{"formula": "Gd3Ru2Ge3 (Cmcm, 32 atoms per cell, single crystal, single-crystal X-ray diffraction)", "source": "experimental", "conventional cell volume": "652.1 Å³, or 20.38 Å³ per atom"}
{"formula": "NbCo2 (MgCu2 type, Fd-3m, Z = 8)", "source": "experimental", "conventional cell volume": "308.2 Å³, or 12.84 Å³ per atom"}
{"formula": "Zr4Co4Ge7 (V-phase, I4/mmm, 60 atoms per cell)", "source": "experimental", "conventional cell volume": "915 Å³, or 15.25 Å³ per atom"}
{"formula": "CsK2YbP2O8 (P-3m1, Z = 1, 293 K, diffraction)", "source": "experimental", "conventional cell volume": "218.8 Å³, or 15.63 Å³ per atom"}
{"formula": "Sc3CoC4 (orthorhombic high-temperature phase, Immm, 16 atoms per cell, powder X-ray diffraction)", "source": "experimental", "conventional cell volume": "178.1 Å³, or 11.13 Å³ per atom"}
{"formula": "EuZn2P2 (trigonal CaAl2Si2-type, P-3m1, 5 atoms per cell, 300 K, powder XRD Rietveld refinement)", "source": "experimental", "conventional cell volume": "101.4 Å³, or 20.27 Å³ per atom"}
{"formula": "SrTa2Bi2O9 (I4/mmm, 28 atoms per cell, diffraction)", "source": "experimental", "conventional cell volume": "387.7 Å³, or 13.85 Å³ per atom"}
{"formula": "BaTiO3 (tetragonal perovskite, P4mm, Z = 1, powder, XRD Rietveld refinement)", "source": "experimental", "conventional cell volume": "64.37 Å³, or 12.87 Å³ per atom"}
{"formula": "B7H13C2N2O13 (P-1, 74 atoms per cell, 293 K, diffraction)", "source": "experimental", "conventional cell volume": "658.1 Å³, or 8.89 Å³ per atom"}
{"formula": "Li (fcc, Fm-3m, 4 atoms per cell)", "source": "experimental", "conventional cell volume": "85.18 Å³, or 21.30 Å³ per atom"}
{"formula": "C6H14O9 (C2/c, 116 atoms per cell, 100 K, diffraction)", "source": "experimental", "conventional cell volume": "954.1 Å³, or 8.22 Å³ per atom"}
{"formula": "KH6C3PO7 (P212121, 72 atoms per cell, 297 K, diffraction)", "source": "experimental", "conventional cell volume": "805.1 Å³, or 11.18 Å³ per atom"}
{"formula": "SmRh (Pm-3m, 2 atoms per cell, diffraction)", "source": "experimental", "conventional cell volume": "41.57 Å³, or 20.78 Å³ per atom"}
{"formula": "FeS (troilite, P-62c, Z = 12)", "source": "experimental", "conventional cell volume": "362.7 Å³, or 15.11 Å³ per atom"}
{"formula": "ThMn2Si2 (ThCu2Si2 type, I4/mmm, 10 atoms per cell, 600 K)", "source": "experimental", "conventional cell volume": "172.1 Å³, or 17.21 Å³ per atom"}
{"formula": "C4H5N3BrCl (P-1, Z = 2, 158 K, diffraction)", "source": "experimental", "conventional cell volume": "335.1 Å³, or 11.97 Å³ per atom"}
{"formula": "KPb2Cl5 (P21/c, Z = 4, diffraction)", "source": "experimental", "conventional cell volume": "878.2 Å³, or 27.44 Å³ per atom"}
{"formula": "Mg2P2O7 (P21/c, 44 atoms per cell, diffraction)", "source": "experimental", "conventional cell volume": "477 Å³, or 10.84 Å³ per atom"}
{"formula": "K7TaAs4 (Pmn21, Z = 2, diffraction)", "source": "experimental", "conventional cell volume": "773.5 Å³, or 32.23 Å³ per atom"}
{"formula": "BaAl2Si2 (Pnma, 20 atoms per cell, 90 K, diffraction)", "source": "experimental", "conventional cell volume": "463.4 Å³, or 23.17 Å³ per atom"}
{"formula": "NbCuO3F (P-1, 12 atoms per cell, diffraction)", "source": "experimental", "conventional cell volume": "149.3 Å³, or 12.44 Å³ per atom"}
{"formula": "ZnGa2S4 (defect chalcopyrite, I-4, 14 atoms per cell, 298 K, structure assignment uncertain)", "source": "experimental", "conventional cell volume": "290.4 Å³, or 20.74 Å³ per atom"}
{"formula": "ScAg(PSe3)2 (P-31c, Z = 2, 298 K, powder X-ray diffraction)", "source": "experimental", "conventional cell volume": "482.9 Å³, or 24.14 Å³ per atom"}
{"formula": "YIrGe (Pnma, 12 atoms per cell, Guinier powder X-ray diffraction)", "source": "experimental", "conventional cell volume": "222 Å³, or 18.50 Å³ per atom"}
{"formula": "Rb2UPt3Se6 (Fmmm, 96 atoms per cell, 100 K, diffraction)", "source": "experimental", "conventional cell volume": "2595 Å³, or 27.03 Å³ per atom"}
{"formula": "Al2Fe3(SiO4)3 (almandite (garnet, S1_4), Ia-3d, Z = 8)", "source": "experimental", "conventional cell volume": "1525 Å³, or 9.53 Å³ per atom"}
{"formula": "Cs2CdI4 (P21/m, 14 atoms per cell, 295 K, diffraction)", "source": "experimental", "conventional cell volume": "681.3 Å³, or 48.66 Å³ per atom"}
{"formula": "LaPd5 (P6/mmm, 6 atoms per cell, diffraction)", "source": "experimental", "conventional cell volume": "107.8 Å³, or 17.97 Å³ per atom"}
{"formula": "C10H8Cl2CuI2N2 (P-1, 25 atoms per cell, 120 K, diffraction)", "source": "experimental", "conventional cell volume": "341.5 Å³, or 13.66 Å³ per atom"}
{"formula": "Lu2Cl2C (3R, R-3m, hexagonal axes, 15 atoms per cell)", "source": "experimental", "conventional cell volume": "305.1 Å³, or 20.34 Å³ per atom"}
{"formula": "UW4C4 (P4/m, Z = 2)", "source": "experimental", "conventional cell volume": "217.4 Å³, or 12.08 Å³ per atom"}
{"formula": "SbO2 (Pna21, 24 atoms per cell, diffraction)", "source": "experimental", "conventional cell volume": "309.6 Å³, or 12.90 Å³ per atom"}